Simulation summary

Q: What does r2SCAN give for monoclinic Ra2Pb(BO3)2 (space group C2/m)?
A: The mean electron mass is 0.89 electron masses.

Q: What does r2SCAN give for tetragonal Cu2VO4 (space group I4_1/amd)?
A: The volume is 11.2 Å³ per atom.

Task: estimate the HSE06 result for cubic Na3CoH6 (space group Fm-3m).
Answer: theoretical band gap 4.43 eV

Task: estimate the PBEsol result for PbTiO3 (space group P4mm) (remark: without LO-TO splitting).
Answer: top optical phonon 647 cm⁻¹
Experimentally, PbTiO3 (P4mm) has a highest zone-centre phonon of 626.8 cm⁻¹ (tetragonal perovskite, ceramic, 300 K, unpolarised Raman).

Q: What does r2SCAN give for orthorhombic NaCdAs (space group Pnma)?
A: The density is 5.14 g/cm³, the energy above competing phases is -99 meV/atom and the cohesive energy is 2.18 eV/atom.

Task: estimate the r²SCAN+SOC result for tetragonal HfSnTiN3 (space group I4mm) (remark: doubtful: it includes the strain energy of another functional's geometry).
Answer: energy of formation -0.89 eV per atom

Task: estimate the PET-MAD corrected by r²SCAN, by classical dynamics result for tetragonal PbZnF4 (space group I4_1/a) (element: F, temperature: 800, vacancies: 0).
Answer: log10 of F's tracer diffusion coefficient (or its upper limit) at 800 K in the perfect crystal, in dynamics under a potential corrected by DFT -6.58 cm²/s, log ionic conductivity of F (or its upper limit) at 800 K in the perfect crystal -1.42 log₁₀ of S/cm and activation energy of F's diffusion in the perfect crystal, in dynamics under a potential corrected by DFT 1.23 eV

Q: What does PBEsol give for tetragonal LiGa2Al (space group P4/mmm)?
A: The net moment is 0.00 μB per atom.